{"compound": "Sc3GaN", "space_group": "Pm-3m, #221", "method": "HSEsol", "theoretical bandgap energy [eV]": 0.00}
{"compound": "TiAl2(1 0 0)", "space_group": "Pmmn, #59", "system": "4.6 Å thick", "method": "PBEsol", "theoretical bandgap energy [eV]": 0.00}
{"compound": "TeSe4", "space_group": "Cc", "method": "r2SCAN+rVV10", "theoretical bandgap energy [eV]": 0.80, "measured": "Te0.2Se0.8 (alloy, P3121): band gap 1.53 eV (film, transmittance and reflectance)"}
{"compound": "Ta2MoPt", "space_group": "P4/mmm, #123", "method": "PBEsol+DMFT", "theoretical bandgap energy [eV]": 0.00}
{"compound": "SrScInSnO6", "space_group": "R3, #146", "method": "evGW0@r2SCAN", "theoretical bandgap energy [eV]": 4.51}
{"compound": "ScAgPdIn", "space_group": "F-43m, #216", "method": "LDA (VWN)", "theoretical bandgap energy [eV]": 0.00}
{"compound": "ordered In0.5Ga0.5S", "space_group": "Pmn21, #31", "method": "HSE06", "theoretical bandgap energy [eV]": 2.82}
{"compound": "Mn2SnO4", "space_group": "Imma", "method": "GW (G0W0@HSE06)", "theoretical bandgap energy [eV]": 2.26}
{"compound": "MoAlO4", "space_group": "Cmmm, #65", "method": "HSE06", "theoretical bandgap energy [eV]": 0.00}
{"compound": "chalcopyrite BeGeAs2", "method": "r²SCAN", "theoretical bandgap energy [eV]": 0.92}
{"compound": "Hf2TiS4Se2", "space_group": "P3m1, #156", "system": "at the lattice parameters of Hf2SnS4Se2", "method": "HISS", "theoretical bandgap energy [eV]": 1.44}
{"compound": "Li2TiSe3", "space_group": "Imm2", "method": "HSE06", "theoretical bandgap energy [eV]": 2.47}
{"compound": "YS2 (yttrium disulfide)", "space_group": "C2/m, #12", "method": "HSE06", "theoretical bandgap energy [eV]": 2.87}
{"compound": "Zr2TiSe4", "space_group": "C2/m, #12", "method": "HSE06", "theoretical bandgap energy [eV]": 0.00}
{"compound": "FeI3Cl4", "space_group": "Imm2, #44", "method": "HSE06", "theoretical bandgap energy [eV]": 1.99}
{"compound": "Bi2Sb2TeSe5", "space_group": "P-1, #2", "method": "HSE06", "theoretical bandgap energy [eV]": 0.69}